{"formula": "zinc blende beryllium polonide", "xc": "DFT (r2SCAN)", "bulk modulus K [GPa]": 51}
{"formula": "ErPS4", "sg": "I4_1/amd", "xc": "MACE-MPA-0 (machine-learned potential)", "bulk modulus K [GPa]": 44}
{"formula": "ZrMn2O6", "sg": "P-31m", "xc": "SevenNet-0 (machine-learned potential)", "remark": "not the ground state", "bulk modulus K [GPa]": 228}
{"formula": "Rb3(B12H12)I", "sg": "R-3m", "xc": "DFT (r2SCAN)", "bulk modulus K [GPa]": 15}
{"formula": "Th2OsAl3", "sg": "P6_3/mmc", "xc": "DFT (r2SCAN)", "bulk modulus K [GPa]": 116}
{"formula": "Ti3Ir2In3", "sg": "P-62m", "xc": "DFT (r2SCAN)", "bulk modulus K [GPa]": 150}
{"formula": "CoNi2Si3P6", "sg": "C2", "xc": "MACE-MPA-0 (machine-learned potential)", "bulk modulus K [GPa]": 76}
{"formula": "Zn2TaN3", "sg": "P6_3mc", "xc": "DFT (r2SCAN)", "bulk modulus K [GPa]": 161}
{"formula": "Rb3TaS2Se2", "sg": "Fmm2", "xc": "DFT (PBEsol)", "bulk modulus K [GPa]": 16}
{"formula": "KFeH4P4O14", "sg": "P-1", "xc": "r2SCAN+U+rVV10", "bulk modulus K [GPa]": 41}
{"formula": "HfTiMo2Si8", "sg": "P2", "xc": "SevenNet-0 (machine-learned potential)", "bulk modulus K [GPa]": 176}
{"formula": "CuGa5O8", "sg": "F-43m", "xc": "DFT (r2SCAN)", "bulk modulus K [GPa]": 188}
{"formula": "SnHfBr6", "sg": "C2/m", "xc": "rev-vdW-DF2", "bulk modulus K [GPa]": 18}
{"formula": "BaSrInSbO6", "sg": "F-43m", "xc": "DFT (r2SCAN)", "bulk modulus K [GPa]": 153}
{"formula": "Pb2Ge3C", "sg": "P3m1", "xc": "DFT (PBEsol)", "bulk modulus K [GPa]": 56}
{"formula": "NiRh2Ir8", "sg": "C2/m", "xc": "DFT (r2SCAN)", "bulk modulus K [GPa]": 342}
{"formula": "In4SbTe3", "sg": "I4/mmm", "xc": "r2SCAN+rVV10", "bulk modulus K [GPa]": 53}
{"formula": "tin(II) sulfate", "sg": "P-1", "xc": "r2SCAN+rVV10", "bulk modulus K [GPa]": 28}
{"formula": "CaCu7O12", "sg": "Im-3", "xc": "DFT (r2SCAN)", "bulk modulus K [GPa]": 198}
{"formula": "PdCu7", "sg": "Fm-3m", "xc": "hybrid DFT (HSE06)", "bulk modulus K [GPa]": 134}
{"formula": "SiAs", "sg": "R3m", "xc": "r2SCAN+D4", "bulk modulus K [GPa]": 37}
{"formula": "ZnSnSbP", "sg": "I2_12_12_1", "xc": "r2SCAN+rVV10", "bulk modulus K [GPa]": 60}
{"formula": "BaSr2In2As4", "sg": "C2/m", "xc": "r2SCAN+rVV10", "bulk modulus K [GPa]": 41}
{"formula": "SrCoNiP2", "sg": "I-4m2", "xc": "DFT (r2SCAN)", "bulk modulus K [GPa]": 88}
{"formula": "V2AuAl", "sg": "P4/mmm", "xc": "DFT (r2SCAN)", "bulk modulus K [GPa]": 145}
{"formula": "Cd2HgSe2Te", "sg": "Cm", "xc": "PET-OMAD-S (machine-learned potential)", "bulk modulus K [GPa]": 46}
{"formula": "Y2CuAl", "sg": "Fm-3m", "xc": "DFT (r2SCAN)", "bulk modulus K [GPa]": 70}
{"formula": "PtSb2", "sg": "Pnnm", "xc": "DFT (r2SCAN)", "bulk modulus K [GPa]": 112}
{"formula": "Au4WO5", "sg": "I4", "xc": "r2SCAN+U", "bulk modulus K [GPa]": 135}
{"formula": "cobalt monosilicide", "sg": "Pnma", "xc": "DFT (r2SCAN)", "bulk modulus K [GPa]": 194, "measured": "CoSi (P213): bulk modulus 207 GPa"}
{"formula": "Pt2AuCu", "sg": "P4/mmm", "xc": "hybrid DFT (HSE06)", "bulk modulus K [GPa]": 197}
{"formula": "Nd3RuO7", "sg": "Amm2", "xc": "DFT (r2SCAN)", "bulk modulus K [GPa]": 117}